Simulation summary

According to DFT (PBEsol), VSe in P63/mmc, no. 194 (at the lattice parameters of NiSe) has a total magnetic moment per atom of 0.55 Bohr magnetons per atom.
At the DFT (r2SCAN) level, Sc2NiP2 in P63/mmc, no. 194 shows a ρ_calc of 4.29 g cm⁻³, an energy relative to the most stable decomposition products of 19 meV/atom, a cohesive energy Ec of 5.32 eV/atom and an electronic DOS g(EF) of 0.35 per eV per atom.
According to DFT (PBE), CrTiCl8 in F-43m has a calculated energy gap of 1.28 eV.
According to PBEsol barriers and modes in the five-frequency model, Tl solute in Cu under −0.5 GPa at T = 450 °C (remark: positive pressure is hydrostatic tension) has a log10 of the impurity diffusion coefficient in cm² s⁻¹ of -14.59.
According to PET-OMAD-S (machine-learned potential), L12 PtCu3 has a volume per atom of 12.3 Å³ per atom.
At the DFT (PBEsol) level, carobbiite (KF) shows a longitudinal sound velocity vl (polycrystalline) of 4.753 km s⁻¹, a speed of sound (shear waves, polycrystal) of 2.659 km s⁻¹ and a θD from elastic constants of 333.0 K. Experimentally, KF (Fm-3m) has a longitudinal speed of sound of 4.64 km/s (298 K), a transverse speed of sound of 2.587 km/s (298 K) and a Debye temperature of 336 K (from elastic constants at 4.2 K).
According to r2SCAN fit to orders, mean field, MnPtF6 in R-3 (transition: Néel) has a mean-field T_N from exchange constants fitted to magnetic orderings of 53 K.
At the BLYP+D3(BJ) level, K3Sb in P63/mmc shows a volume per atom of 39.5 Å³ per atom. When it is measured, the volume is 42.02 Å³/atom (diffraction).